Simulation summary

We ran GW (G₀W₀@HSE06) on Ca4IrO6 in R-3c and found that its calculated band gap is 1.90 eV.

When Ba2AlTaO6 in Fm-3m (+1.5% uniaxial strain along [001]) is calculated with SCAN, the calculated band gap is 3.97 eV.

We ran HSE06 on ordered In0.5Ga0.5N in I-42d, #122 and found that its calculated band gap is 1.53 eV. Experimentally, In0.5Ga0.5N (alloy, wurtzite, P63mc) has a band gap of 1.75 eV (film, 295 K, optical absorption).

When YMn2O5 in Pbam is calculated with r²SCAN+U, the calculated band gap is 1.77 eV. When it is measured, the optical gap is 1.21 eV.

When InAl2BN4 in P-42m, #111 (+1.2% uniaxial strain along [001]) is calculated with DD-PBE0, the calculated band gap is 3.42 eV.

We ran HSE06 on an atomically thin sheet of YGaI4 in C2/m, #12 (1 layer) and found that its calculated band gap is 2.14 eV.

When Sc4SnTe3 in I4/mmm, #139 is calculated with r²SCAN+rVV10, the calculated band gap is 0.00 eV.

When a (101) film of Sc5Pd4Al (about 10 Å thick ({510} on the underlying cubic axes), with Ni for the outermost Pd) is calculated with PBEsol, the calculated band gap is 0.00 eV.

We ran HSE06 on CaMgHf2O6 in Imm2, #44 and found that its calculated band gap is 5.45 eV.

When Pd4Zn3Al in I4/mmm, #139 is calculated with HISS+SOC, the calculated band gap is 0.00 eV.

When TlAuPaTe4 in P21/m is calculated with HSE06, the calculated band gap is 0.00 eV.

We ran HSE06 on Cu2ZnSiSe4 in Pmn21 and found that its calculated band gap is 1.68 eV. In experiments on Cu2ZnSiSe4 (Pmn21), the band gap is 2.35 eV (roughly, a direct gap, at room temperature, by electrolyte electroreflectance, on a single crystal).